First-principles data

| compound | symmetry | system | method | remark | result | experiment |
|---|---|---|---|---|---|---|
| Y2GeTaN5 | Cmc21, No. 36 | - | r²SCAN with spin–orbit coupling | The undoped crystal's own electrons and holes change the coefficient by 10 μV/K or more up to 10¹⁸ per cm³ at 600 K and up to 10¹⁹ at 900 K, and the second set's often at heavier doping and lower temperature too. Those values, of which some even have their sign reversed, hang on the gap, and on giving electrons and holes the same relaxation time. r2SCAN usually makes a gap too narrow. HSE06 gives these bands a gap of 1.14 eV | Seebeck coefficient along a at zero doping and T = 300 K -722 μV K⁻¹; Seebeck coefficient along a at zero doping and T = 600 K -425 μV K⁻¹; Seebeck coefficient along a at zero doping and T = 900 K -329 μV K⁻¹ | - |
| La2Ni3RuAs4 | P-4m2, No. 115 | - | r2SCAN | - | mean atoms-in-molecules (AIM) basin volume for La 20.3 Å³; mean atoms-in-molecules (AIM) basin volume for Ni 13.2 Å³; mean atoms-in-molecules (AIM) basin volume for Ru 18.3 Å³; mean atoms-in-molecules (AIM) basin volume for As 18.8 Å³ | - |
| MnNi2Rh5 | I4/mmm, No. 139 | - | r2SCAN | - | mean atomic volume 13.0 Å3/atom | - |
| Sc2AgAl2 | P4/mbm, No. 127 | V_{Ag} (q = 0), supercell of 30 atoms | LDA | - | mean density of states in a window of roughly ±0.4 eV centred on EF 0.752 states/eV per atom | - |
| K2Ga2As2O7 | P-3m1 | - | r²SCAN shifted to the HSE06 gap | - | real part of the refractive index at 589 nm with the electric field perpendicular to c 1.73; index of refraction along c at a wavelength of 589 nm 1.68 | - |
| MgCo4Ge6 | I-42m, No. 121 | - | r2SCAN | - | ε2^inter(0.5 eV) 30; ε2^inter(0.75 eV) 24; ε2^inter(1 eV) 12; ε2^inter(1.25 eV) 11; ε2^inter(1.5 eV) 16; ε2^inter(2 eV) 16 | - |
| MoF5 | C2/m | - | r²SCAN+U+rVV10 | - | calculated Eg (direct) 1.82 eV | - |
| Y2ScPt3Si4 | P-4m2 | - | r2SCAN | - | reflectivity at 450 nm 42 %; reflectivity at 550 nm 48 %; reflectivity at 633 nm 50 %; reflectivity at 650 nm 49 % | - |
| NdPtSn | Pnma, No. 62 | - | r2SCAN | - | C_abs/V of a small sphere in water (400–700 nm) 17 μm²/μm³; C_abs/V of a small sphere in water (700–1350 nm) 6.8 μm²/μm³ | - |
| NaI·2H2O | P-1, No. 2 | - | r²SCAN+rVV10 | - | vibrational free energy F_vib at T = 50 K 172 meV per atom; vibrational free energy F_vib at T = 100 K 169 meV per atom; vibrational free energy F_vib at T = 200 K 156 meV per atom; vibrational free energy F_vib at T = 298 K 137 meV per atom; vibrational free energy F_vib at T = 600 K 47 meV per atom; vibrational free energy F_vib at T = 1000 K -116 meV per atom | - |
| ScMn5 | F-43m, No. 216 | - | PBEsol | not the ground state | mean density of states in a window of roughly ±0.2 eV centred on EF 1.479 states/eV per atom; near-EF spin polarization 0.12 %; polycrystalline shear modulus in the Voigt-Reuss-Hill approximation 50.80 GPa; Hill-averaged Young's modulus 140.0 GPa; elastic constant C11 243.4 GPa; elastic constant C12 165.9 GPa | - |
| Cs3VO(CO3)(O2)2 | Cm, No. 8 | - | HSE06 | - | ion-clamped dielectric constant 2.59; refractive index n 1.61; birefringence δ 0.006; optical reflectivity at photon energies below Eg 0.054; αel 20.4 Å³ per formula unit | - |
| YMg(110)/Y2O3(110) interface | - | - | r²SCAN+rVV10 | this method failed a lab check: work of separation | ideal work of separation 1.92 J/m² | - |
| Ba2Ca2SbAsO | I4mm, No. 107 | - | r²SCAN+rVV10 | - | shortest Ca–O distance 2.39 angstrom; shortest Ba–O distance 2.74 angstrom; shortest Ca–As distance 3.17 angstrom; shortest Ca–Sb distance 3.29 angstrom | - |
| LiF2H | P63/mmc | - | r2SCAN | - | enthalpy of formation -2.46 eV atom⁻¹ | LiF2H (R-3m): formation enthalpy = -945.3 kJ/mol (298 K) |
| MgMnO2 | Fd-3m, No. 227 | - | r2SCAN | - | average spin moment ms per Mn site including the moments it induces 4.95 μ_B | - |
| magnesium ditantalate | P42/mnm, No. 136 | - | r2SCAN | - | calculated Eg (direct) 3.44 eV | band gap = 4.28 eV (absorption edge in optical transmission) |
| galena (PbS) | Fm-3m | (100) surface | r2SCAN | - | surface formation energy 0.25 J/m² | - |
| Pt2AuTe3 | P-3m1, No. 164 | - | r2SCAN | - | spectral width of the indefinite-permittivity range 0.00 eV; average imaginary part of the interband relative permittivity (800–2500 nm) 35 | - |
| Mg6Zn7SnTe7Se7 | R3, No. 146 | - | HSEsol | - | mean atomic volume 27.5 Å3/atom | - |
| Pb3O2(SO3) | Cmc21, No. 36 | - | r²SCAN+rVV10 | - | mean atoms-in-molecules (AIM) basin volume for Pb 24.4 Å³; mean atoms-in-molecules (AIM) basin volume for S 11.4 Å³; mean atoms-in-molecules (AIM) basin volume for O 14.0 Å³ | - |
| LiUO2(BO3) | P21/c, No. 14 | - | r2SCAN | - | mean Bader effective charge QB of Li 0.91 e; mean Bader effective charge QB of U 3.10 e; mean Bader effective charge QB of B 2.42 e; mean Bader effective charge QB of O -1.29 e | - |
| La9Ru4In5 | I4/mmm, No. 139 | - | r2SCAN | - | L* 77; CIELAB a* -2; CIELAB b* -2; CIELAB chroma C* 3 | - |
| Cs2TiSe4 | C2/m, No. 12 | - | r²SCAN+rVV10 | - | bulk modulus B 17 GPa | - |
| Sc2Ni2Ga | Cmmm | - | r2SCAN | - | minimum Ni–Ni interatomic distance 2.37 angstrom; shortest Ni–Ga distance 2.52 angstrom; shortest Sc–Ni distance 2.61 angstrom | - |
| AuAlTe2 | Ibam, No. 72 | Te_{Al} | r²SCAN+rVV10 with HSE06 band edges | - | number of unpaired electrons (q = +1) 0.00; number of unpaired electrons (q = 0) 1; number of unpaired electrons (q = -1) 0.00 | - |
| Au5Sb | C2/m, No. 12 | - | r2SCAN | - | ε2^inter(3 eV) 10; ε2^inter(5 eV) 5.8 | - |
| Pd3Cu2Ga4 | C2/m, No. 12 | - | r2SCAN | - | 46 component of the elastic stiffness tensor in Voigt notation -7.3 GPa | - |
| Ti4Co2AgIn4 | P2/m | +1.2% biaxial strain in the (001) plane | r2SCAN | - | elastic strain energy 2.604 meV per atom; half-trace of the in-plane stress tensor (compression negative) 2.003 GPa | - |
| C14H16O | P-1, No. 2 | - | r²SCAN+rVV10 | - | E above hull 106 meV per atom; atomization energy per atom 4.92 eV atom⁻¹; ρ 1.31 g/cc | - |
| CsAu3S2 | P-3m1, No. 164 | conduction electrons | HSE06 with spin–orbit coupling | - | absolute Seebeck coefficient S(T = 900 K) at doping level N = 1e+18 cm⁻³ -667 μV K⁻¹; absolute Seebeck coefficient S(T = 900 K) at doping level N = 1e+19 cm⁻³ -470 μV K⁻¹; absolute Seebeck coefficient S(T = 900 K) at doping level N = 1e+20 cm⁻³ -282 μV K⁻¹; absolute Seebeck coefficient S(T = 900 K) at doping level N = 1e+21 cm⁻³ -125 μV K⁻¹ | - |
| TiNb2Zn | P4/mmm, No. 123 | - | r2SCAN | - | enthalpy of formation -0.07 eV atom⁻¹ | - |